MgVSiO5 in P1 / r2SCAN+U / cell volume per atom 10.3 Å³ per atom
WP in I41md / GGA-PBEsol / cell volume per atom 14.3 Å³ per atom [expt.: WP (Pnma): volume 14.39 Å³/atom (diffraction)]
ZrNbW in Imma / PET-OMAD-S (machine-learned potential) / cell volume per atom 18.8 Å³ per atom
AcGa$_{2}$BO$_{6}$ in C2/c / r²SCAN / cell volume per atom 13.0 Å³ per atom
Ti$_{6}$Ge in R$\bar{3}$m / r²SCAN / cell volume per atom 17.1 Å³ per atom
Ba2SnIn in Cm, -3% uniaxial strain along [100] / GGA-PBEsol (remark: doubtful: it relaxed to a cell whose proportions differ from the given one's by over 8%) / cell volume per atom 43.9 Å³ per atom
CuGa$_{3}$P$_{2}$Se$_{2}$ in P$\bar{4}$m2 / r2SCAN+rVV10 / cell volume per atom 20.8 Å³ per atom
YIrB in P$\bar{6}$m2 / r²SCAN / cell volume per atom 16.6 Å³ per atom